Simulation summary

* Mn2CoGe (F-43m), +4.5% shear strain between [110] and [001]: DFT (PBEsol) (remark: doubtful) magnetic moment 0.75 μB per atom [experiment: unstrained Mn2CoGe (F-43m): saturation moment per atom = 0.7475 μB (polycrystal, 5 K, SQUID)]
* Sr₃MgSiN₄ (Pnna, #52): r2SCAN meta-GGA energy above the hull (EAH) 0.0 meV per atom, E_coh per atom 4.55 eV per atom, ρ_calc 4.32 g/cm3
* Rb₃FeO₃ (C2/m, #12): r2SCAN meta-GGA largest site-resolved magnetic moment 3.52 Bohr magnetons, μ_0M_s 0.00 T, ferromagnetic stabilization energy relative to the lowest competing magnetic order -84 meV per magnetic atom
* MgFeP₄O₁₂ (C2/c, #15), at T = 600 K: r²SCAN+U κL along c in a single 100 nm grain 1.3 W/(m·K)
* La₃GeS₂ (P-3m1, #164): PET-OMAD-S (machine-learned potential) incompressibility 71 GPa
* Pb₂Mn₃O₈ (C2/m, #12), scheme: MBD-FI, parts: layers: HSE06+MBD-FI (on r²SCAN+rVV10's structures) HSE06+MBD-FI exfoliation energy 20.93 meV/Å^2
* TmNi₃Ga₂ (P6/mmm, #191): r2SCAN meta-GGA mean atoms-in-molecules (AIM) basin volume for Tm 15.3 Å³, mean atoms-in-molecules (AIM) basin volume for Ni 14.0 Å³, mean atoms-in-molecules (AIM) basin volume for Ga 14.5 Å³
* Ti4W (I4/m): DFT (PBEsol) frequency of the lowest Γ-point optical mode (negative values denote imaginary frequencies) 95.85 cm^-1
* Ag2HgGeTe3S (Cm): r²SCAN+rVV10 shifted to the HSE06 gap long-wavelength refractive index 3.31, high-frequency dielectric constant 10.9, n at 589 nm 3.51, birefringence Δn at long wavelengths 0.477, refractive-index anisotropy at 589 nm 0.596, E_onset (direct absorption, α = 1/μm) 0.80 eV
* TaNb₂W₃ (P4/mmm, #123): r2SCAN meta-GGA frequency of the lowest Γ-point optical mode (negative values denote imaginary frequencies) 67.45 cm^-1
* Co4N (Pm-3m), -3% biaxial strain in the (111) plane: r2SCAN meta-GGA frequency of the lowest Γ-point optical mode (negative values denote imaginary frequencies) 121.9 cm^-1
* Cr₈Al₃B (P422, #89), lattice parameters set to W₈Al₃B values: HSE06 hybrid DFT (remark: without LO-TO splitting) highest optical phonon frequency at Γ 557 cm^-1
* CdBeSe₂ (010) surface (Pna2₁, #33): r2SCAN meta-GGA surface energy σ 0.37 J/m²
* Ba2BiSbO6 (C2/m), +3% uniaxial strain along [100], other dimensions held: M06-SX computed Eg^dir 4.286 eV
* La3BiTe3 (R-3): r²SCAN+rVV10 shifted to the HSE06 gap long-wavelength refractive index 3.36, high-frequency dielectric constant 11.3, n at 589 nm 3.28, birefringence Δn at long wavelengths 0.163, refractive-index anisotropy at 589 nm 0.008, E_onset (direct absorption, α = 1/μm) 0.96 eV
* Pt(111)/Ge₂Sb₂Te₅(0001) stack: r²SCAN+rVV10 minimum interfacial distance 2.54 Å, potential step due to the interface dipole 1.33 eV
* MgCdZn₂Te₄ (I-4m2, #119): BEEF-vdW (remark: doubtful: it includes the strain energy of another functional's geometry) ΔHf -0.32 eV per atom
* Cs₄Ca₂Cl₄IBr₃ (Amm2, #38), -1% uniaxial strain parallel to [010]: DFT (PBEsol) (remark: doubtful) mh* (harmonic average over directions) 1.615 m_e
* Zr₃Ru₂IrGa₃ (P-62m, #189): r2SCAN meta-GGA unscreened Drude plasma energy 3.39 eV, lowest principal unscreened plasma frequency 2.90 eV, first (lowest) plasmon energy 17.41 eV, solar absorptance αs (opaque) 46 %, fraction of daylight transmitted by a 10-nm-thick film 20 %, width of the energy range where the principal components of Re ε differ in sign 0.00 eV
* Ca2Pd2Sn3Ge (Cm): DFT (PBEsol) average volume per atom 21.6 Å3/atom
* Pt₂RhIn (I4/mmm, #139): r2SCAN meta-GGA In 5p orbital occupancy per atom 2.1, band center ε_5p − EF of occupied In states -4.42 eV
* Pb₂CdHgS₃Se (R3m, #160), (1,1) superlattice: MACE-MPA-0 (machine-learned potential) highest phonon frequency at q = 0 for the cell used in the calculation 227.8 cm^-1
* CrFe3As3 (P63/mmc): r²SCAN+rVV10 average volume per atom 15.1 Å3/atom
* AuTl₃Bi (C2/m, #12): r2SCAN meta-GGA incompressibility 37 GPa